First-principles data

r²SCAN+rVV10 with HSE06 band edges gives a Bi self-interstitial (Biᵢ) in BiSb₃Te₆ [R-3m] (at the chemical potential limit most favorable to the defect) (remark: further charges may be stable) a formation energy at the VBM for charge state +3 of 1.18 eV.
r²SCAN+rVV10 gives AlCrS3 [Cmc21] a spontaneous magnetization of 0.36 T.
HSE06+SOC predicts that the interface of In₀.₁₈₇₅Ga₀.₈₁₂₅P₀.₈₁₂₅Sb₀.₁₈₇₅ with Ge on Ge(110) has a VBM of the first layer relative to the second layer of -0.650 eV, a calculated Eg(first layer) of 1.671 eV and a calculated Eg(second layer) of 0.716 eV.
PBEsol+DMFT at 600 K predicts that AlVO(BO₃) [Pnma] has a relative DMFT spectral weight of the magnetic ions at the poorer gap edge (taken as 0 for no gap or a gap set by a wide band) of 15 %.
PET-MAD-S 1.6 (machine-learned potential) gives CaZnSn [P6₃mc] (under 0.5 GPa pressure) a lowest q = 0 optical phonon frequency ν_opt (minus sign if imaginary) of 89.19 cm-1.
r²SCAN+rVV10 gives FrAlBr₄ [Pnma] a calculated direct gap Eg^dir of 4.93 eV, a calculated electronic band gap Eg with SOC included of 4.87 eV and a calculated minimum direct band gap with spin-orbit coupling of 4.87 eV.
r²SCAN gives CoSnSi₂ [P2₁/m] a crystal density of 5.81 g/cc, an energy relative to competing phases of 71 meV per atom, an E_coh of 4.56 eV per atom and a DOS(EF) of 0.36 per eV per atom.
GGA-PBEsol predicts that Sr3Ru2O7 [I4/mmm] has a formation energy of -2.08 eV per atom.
r²SCAN with HSE06 band edges predicts that the O vacancy (V_O) in β-HfMo₂O₈ [C2/c] (Wyckoff position 8f (0.13, 0.46, 0.66)) (remark: further charges may be stable) has a photoluminescence linewidth at 300 K for recombination of a valence-band hole with the defect in charge state +1 of 0.68 eV.
GAM predicts that V [Im-3m] (b.c.c. input cell) has a volume per atom of 13.6 Å³/atom. Measurements on it find a volume of 13.85 Å³/atom (300 K, diffraction).
r²SCAN+U gives FeO [C2/c] (gap: own, wavelength: 633, thickness: 200) a calculated absorption onset offset E_onset − Eg of 1.23 eV, a calculated Kane energy at the minimum direct band gap of 0.00 eV, an optical constant n at 633 nm of 2.32 and a birefringence at 633 nm of 0.085. In experiments on FeO (wüstite, Fm-3m), the refractive index is 2.32 (at 589 nm).
r²SCAN predicts that Hf₃NbAl₂C₂ [P3m1] has an imaginary part of the dielectric constant due to interband transitions at 3 eV of 15 and an imaginary part of the dielectric constant due to interband transitions at 5 eV of 9.5.
r²SCAN+rVV10 gives monolayer ZrS2 on NbSe2 a work of adhesion W_adh for rigid separation of 0.258 J m⁻², an interfacial separation d_int of 3.31 angstrom, a contact work function of 5.76 eV and a vacuum level (VL) shift due to the added sheet of -0.0127 eV.
r²SCAN predicts that NbPd8Cu2 [C2/m] has an unscreened plasma energy of the conduction electrons of 3.18 eV, an unscreened plasma energy (minimum over polarisation directions) of 2.79 eV, a lowest bulk plasmon energy of 8.46 eV, a plasmonic quality factor −ε1/ε2 at 633 nm of 0.41, a fraction of incident sunlight absorbed by an opaque specimen of 32 % and a T_vis of a 10 nm film of 16 %.
HSE03 gives Ir2Ga5 [C2/c] (-3% uniaxial strain along [010], other dimensions held) a calculated band gap of 0.00 eV.
r²SCAN gives La₂AgGa₄Al₃ [P-4m2] an unscreened plasma energy of the conduction electrons of 3.46 eV, an unscreened plasma energy (minimum over polarisation directions) of 2.04 eV, a lowest bulk plasmon energy of 13.35 eV, a plasmonic quality factor −ε1/ε2 at 633 nm of 0.04, a fraction of incident sunlight absorbed by an opaque specimen of 38 % and a T_vis of a 10 nm film of 16 %.
MACE-MPA-0+D3(BJ) (machine-learned potential) predicts that ordered InTe₀.₂₅S₀.₇₅ [Pm] (remark: doubtful: it relaxed to a cell whose proportions differ from the given one's by over 8%) has a formation energy of -0.49 eV per atom.
r²SCAN+SOC predicts that p-type conduction in ordered BaSe₀.₅S₀.₅ [R-3m] has an absolute Seebeck coefficient S(T = 300 K) at doping level N = 1e+18 cm⁻³ of 548 μV K⁻¹, an absolute Seebeck coefficient S(T = 300 K) at doping level N = 1e+19 cm⁻³ of 354 μV K⁻¹, an absolute Seebeck coefficient S(T = 300 K) at doping level N = 1e+20 cm⁻³ of 185 μV K⁻¹ and an absolute Seebeck coefficient S(T = 300 K) at doping level N = 1e+21 cm⁻³ of 98 μV K⁻¹.
GGA-PBEsol gives Mg₂Hf₂Ti [I4/mmm] a density of electronic states g(E) within roughly 0.2 eV on either side of the Fermi level of 0.710 states/eV per atom, a G_Hill of 42.65 GPa, a Hill Young's modulus EH of 106.8 GPa, an elastic constant C11 of 161.6 GPa, an elastic constant C12 of 18.50 GPa and an elastic constant C13 of 47.33 GPa.
r²SCAN+SOC gives Ni₅Pt₂Cu₂ [C2/m] a spin contribution to the magnetization of 0.46 T.
HSE predicts that orthorhombic CaBi₂Ta₂O₉ has a calculated band gap of 4.28 eV.
r²SCAN+rVV10 predicts that Ac₂PbAt₂ [R-3m] has a principal component of the electric field gradient at the actinium site of 3.04 ×10²¹ V/m², an actinium electric field gradient (EFG) asymmetry parameter of 0.00, a principal component of the electric field gradient at the lead site of 2.14 ×10²¹ V/m², a lead electric field gradient (EFG) asymmetry parameter of 0.00, a principal component of the electric field gradient at the astatine site of -2.41 ×10²¹ V/m² and an astatine electric field gradient (EFG) asymmetry parameter of 0.00.
r²SCAN gives Mg2Be2ON2 [R-3m] a crystal density of 3.26 g/cc, an energy relative to competing phases of 3 meV per atom and an E_coh of 5.06 eV per atom.
r²SCAN+rVV10 gives ordered La₃PTe₀.₅Se₁.₅ [C2/m] an imaginary part of the dielectric constant due to interband transitions at 0.5 eV of 48, an imaginary part of the dielectric constant due to interband transitions at 0.75 eV of 10, an imaginary part of the dielectric constant due to interband transitions at 1 eV of 3.8, an imaginary part of the dielectric constant due to interband transitions at 1.25 eV of 2.0, an imaginary part of the dielectric constant due to interband transitions at 1.5 eV of 1.3 and an imaginary part of the dielectric constant due to interband transitions at 2 eV of 1.3.
HSE06+D3(BJ) predicts that S-site Sb (Sb_S) in ordered W₀.₅Mo₀.₅S₀.₅Se₁.₅ [Pmm2] (site fraction 1/8) (remark: doubtful) has a net spin magnetisation per cell of 0.250 μ_B and a maximum site-projected spin moment of 0.053 μ_B.
r²SCAN predicts that Ti₃PdPt₂ZnIn₂ [Amm2] has a calculated band gap of 0.00 eV.
PET-OMAD-S (machine-learned potential) predicts that Pb₂SnZnS₄ [Pm] (under 4 GPa pressure) has a volume per atom of 23.7 Å³/atom.
r²SCAN+U gives La₃Ga₂CrO₉ [P-3m1] a number of 5d electrons per lanthanum atom in filled states of 1.1, an occupied La 5d band center relative to the valence band maximum of -3.62 eV, a number of 4f electrons per lanthanum atom in filled states of 0.2, an occupied La 4f band center relative to the valence band maximum of -2.67 eV, a number of 4s electrons per gallium atom in filled states of 0.4 and an occupied Ga 4s band center relative to the valence band maximum of -7.28 eV.
r²SCAN+rVV10 predicts that C7H7NO6Zn [C2/c] has an E_above_hull of 139 meV per atom, an E_coh of 4.97 eV per atom and a crystal density of 2.21 g/cc.
r²SCAN+rVV10 predicts that C₁₂H₇Cl₃ [P-1] has a nearest-neighbour C–H distance of 1.08 angstrom, a C–C nearest-neighbor distance of 1.38 angstrom and a nearest-neighbour C–Cl distance of 1.72 angstrom.
r²SCAN+SOC gives Sn₃O₄ [Pbam] (remark: The undoped crystal's own electrons and holes change the coefficient by 10 μV/K or more up to 10¹⁸ per cm³ at 900 K, and the second set's often at heavier doping and lower temperature too. Those values hang on the gap, and on giving electrons and holes the same relaxation time. r2SCAN usually makes a gap too narrow. HSE06 gives these bands a gap of 1.77 eV) an undoped Seebeck coefficient α at 900 K (scattering rate ∝ DOS) of -174 μV K⁻¹.
r²SCAN gives Na₂Sr₂TeO₆ [C2/m] a number of 5s electrons per tellurium atom in filled states of 0.7, an occupied Te 5s band center relative to the valence band maximum of -8.47 eV, a number of 5p electrons per tellurium atom in filled states of 1.3, an occupied Te 5p band center relative to the valence band maximum of -4.45 eV, a number of 2p electrons per oxygen atom in filled states of 5.2 and an occupied O 2p band center relative to the valence band maximum of -1.56 eV.